InGeO3 (space group P-31m), at 300 K
functional: r2SCAN meta-GGA
wavenumber below which modes carry 50% of the heat in a polycrystal with 100 nm grains: 79 1/cm
wavenumber below which modes carry 90% of the heat in a polycrystal with 100 nm grains: 193 1/cm

orthorhombic Al2NP (space group Pmc2_1)
functional: PET-OMat-S (machine-learned potential)
volume per atom: 15.0 A^3/atom

trigonal Ta2C(0001)/cubic Ar(111)
functional: r²SCAN+rVV10 with HSE06 band edges
remark: this method failed a lab check: a barrier's change between two metals on one substrate
Φ_Bn: 4.34 eV
Φ_Bp: 6.07 eV

monoclinic Ta2RhSi2 (space group C2/m)
functional: r2SCAN meta-GGA
unscreened Drude plasma energy: 2.69 eV
minimum unscreened plasma energy over polarizations: 2.52 eV
lowest volume plasmon energy E_p: 21.42 eV
solar absorptance of an opaque sample: 45 %
visible light transmission (VLT) through a 10 nm film: 21 %
spectral width of the indefinite-permittivity range: 0.00 eV

rhombohedral Al2CF2 (space group R-3m)
functional: rev-vdW-DF2
remark: doubtful
direction-averaged hole mass m_h (harmonic mean): 0.566 mₑ

FeN4 (space group P-1), -2% biaxial strain in the (001) plane
functional: HSE06 hybrid DFT
magnetic moment: 0.00 μB/atom

rhombohedral Ge2Te3 (space group R-3)
functional: r²SCAN+rVV10
volume per atom: 33.9 A^3/atom

trigonal Zr3Se4Te2 (space group P-3m1)
functional: rVV10
lowest zone-center optical phonon frequency (negative if imaginary): 20.45 1/cm

orthorhombic LiTiO(PO4)
functional: G0W0 with the Bethe-Salpeter equation (from r²SCAN)
calculated optical band gap (G0W0-BSE): 4.50 eV
energy of the lowest-lying direct excitonic state at the G₀W₀+BSE level: 4.54 eV
calculated binding energy of the exciton associated with the optical gap: 1.60 eV

monoclinic CaV(AsO4)2 (space group C2/m)
functional: HSE06 hybrid DFT
maximum magnitude of the atomic-sphere moment μ(V): 0.79 Bohr magnetons

cubic Y4Rh7Sb6 (space group Im-3m), 121Sb Mössbauer spectrum
functional: r2SCAN meta-GGA
isomer shift (IS) at the Sb site relative to InSb: 1.60 mm/s
eQV_zz(Sb): -4.13 mm/s
Sb-site V_zz: 9.42 ×10²¹ V/m²
electric field gradient asymmetry η at the antimony nucleus: 0.00

monoclinic V2RuRh (space group C2/m)
functional: r2SCAN meta-GGA
3d-projected electron count per V site in the occupied bands: 3.8
vanadium 3d band centre (filled states only, Fermi level at zero): -2.25 eV
4d-projected electron count per Ru site in the occupied bands: 7.3
ruthenium 4d band centre (filled states only, Fermi level at zero): -2.88 eV
4d-projected electron count per Rh site in the occupied bands: 8.2
rhodium 4d band centre (filled states only, Fermi level at zero): -3.38 eV

tetragonal Ca4AsPO (space group I4mm), self-trapped hole
functional: r2SCAN meta-GGA
remark: no self-trapped carrier was found
E_ST: 0.00 eV

tetragonal Sr5Cd3 (space group I4/mcm)
functional: r2SCAN meta-GGA
formation energy E_f of the most favorable swap defect between two different elements: 1.26 eV

cubic Li3AsO4 (space group P-43n)
functional: HSE06 hybrid DFT
calculated E_gap: 6.03 eV

MgAl (space group Pmma), spin-orbit: if heavy
functional: isotropic Eliashberg theory in r²SCAN
isotropic Eliashberg T_c (r2SCAN, SOC-corrected where applicable): 0.5 K

orthorhombic MnAsSiO (space group Pmma)
functional: MS-B86bl
remark: not the ground state
density of states N(E) averaged over approximately E_F ± 0.2 eV: 0.410 states/eV per atom
electron spin polarization in an energy window around E_F: 17.67 %
maximum local spin moment: 3.296 Bohr magnetons

trigonal TaWS2Se2 (space group P3m1)
functional: optB88-vdW
density of states N(E) averaged over approximately E_F ± 0.2 eV: 0.456 states/eV per atom

α-Al2O3, silicon replacing aluminum paired with the oxygen self-interstitial
functional: HSE06 hybrid DFT
remark: the host may rearrange around O_i(+2)
association energy (Fermi energy at the valence band edge, energy cost of separating the pair): -0.28 eV

trigonal ZrSeTe (space group P-3m1)
functional: rVV10
density of states N(E) averaged over approximately E_F ± 0.2 eV: 0.221 states/eV per atom

orthorhombic SrDy2CuO5 (space group Pnma)
functional: r²SCAN+U
volume per atom: 13.2 A^3/atom
lab value: volume 13.41 Å³/atom (diffraction)

tetragonal Ti2MnAg (space group P4/mmm)
functional: r2SCAN meta-GGA
plasma energy: 3.89 eV
v_F,rms: 3.67 ×10⁵ m/s
product of resistivity and mean free path: 13.1 ×10⁻¹⁶ Ω m²
minimum unscreened plasma frequency: 3.45 eV
largest principal plasma frequency: 4.08 eV
resistivity × MFP along the best axis: 12.1 ×10⁻¹⁶ Ω m²

rhombohedral BiGaSnTe (space group R3m)
functional: rVV10
density of states N(E) averaged over approximately E_F ± 0.4 eV: 0.180 states/eV per atom

orthorhombic Sr3SbP (space group Pnma)
functional: r²SCAN with spin–orbit coupling
energy separation of the spin-split valence bands: 0.00 meV
VB spin-splitting coefficient α: 0.00 eV Å
CB spin splitting: 0.00 meV
spin-splitting parameter α of the conduction band: 0.00 eV Å

rhombohedral Y2Co14Ga3 (space group R3m)
functional: r²SCAN with spin–orbit coupling
magnetization due to electron spin: 1.06 T

orthorhombic RbMnAsO (space group Pmc2_1)
functional: HSE06 hybrid DFT
calculated E_gap: 0.64 eV

orthorhombic Sr(OH)2 (space group Pnma)
functional: diffusion Monte Carlo on cohesion (with LDA's fixed nodes, against r²SCAN)
DMC correction to the cohesive energy: -0.05 eV atom⁻¹

monoclinic Ge5Si11 (space group Cm)
functional: r2SCAN meta-GGA
average Bader volume per Ge atom: 22.9 Å³
average Bader volume per Si atom: 20.0 Å³

tetragonal Ba5Au2Sn (space group I4/mcm)
functional: r2SCAN meta-GGA
saturation magnetic polarisation J_s: 0.010 T
P(E_F): -5 %

monoclinic Pb4O(PO4)2 (space group P2_1/c)
functional: r2SCAN meta-GGA
elastic stiffness constant C44: 21.0 GPa
elastic stiffness constant C55: 12.9 GPa
elastic stiffness constant C66: 28.8 GPa
elastic stiffness constant C15: -0.8 GPa
elastic stiffness constant C25: 1.0 GPa
elastic stiffness constant C35: 2.0 GPa

SrCrO4 (space group P21/c)
functional: r2SCAN meta-GGA
square root of the a-axis mean-square displacement of O at 298 K: 0.121 Å
rms displacement u_rms of O along [010] at T = 298 K: 0.122 Å
rms thermal displacement of O atoms parallel to c at 298 K: 0.120 Å

monoclinic Gd4Po3S4 (space group C2/m)
functional: r²SCAN+rVV10
m_e* (DOS): 1.3 mₑ
CB effective density of states at 300 K: 3.6e+19 per cm³
ΔE to next CB (same spin): 0.52 eV
hole effective mass: 0.43 mₑ
hole density-of-states effective mass: 1.2 mₑ
effective density of states in the valence band at 300 K: 3.4e+19 per cm³